B$_{2}$NP (#26), +3.6% isotropic strain within the (001) plane
functional: DFT (r2SCAN)
theoretical E$_{g}$^dir: 1.104 eV

InGa$_{3}$Te$_{2}$Se$_{2}$ (#8), two-dimensional crystal, 1L nanosheet
functional: DFT (LDA)
theoretical E$_{g}$^dir: 0.813 eV

In5ScN6 (P31m)
functional: GW (G0W0@HSE06)
theoretical E$_{g}$^dir: 1.666 eV

H4PbAsCl3 (R3, #146)
functional: DFT (LDA)
theoretical E$_{g}$^dir: 1.613 eV

RbNaAg2Te2 (P-3m1)
functional: B3PW91
theoretical E$_{g}$^dir: 1.626 eV

CuC$_{4}$NH$_{3}$I (#2), two-dimensional crystal, 1L nanosheet
functional: HSE06+D3
theoretical E$_{g}$^dir: 1.781 eV
observed: bulk CuC4NH3I (P-1): band gap 2.28 eV (powder, diffuse reflectance)

Bi$_{2}$Sb$_{2}$STe$_{5}$ (#10), two-dimensional crystal, 2 ML
functional: DFT (LDA)
theoretical E$_{g}$^dir: 0.541 eV

Al$_{6}$C$_{3}$N$_{2}$ (#166), uniaxial [1$\bar{1}$00] strain of +1%, laterally clamped
functional: hybrid DFT (HSE06)
theoretical E$_{g}$^dir: 1.231 eV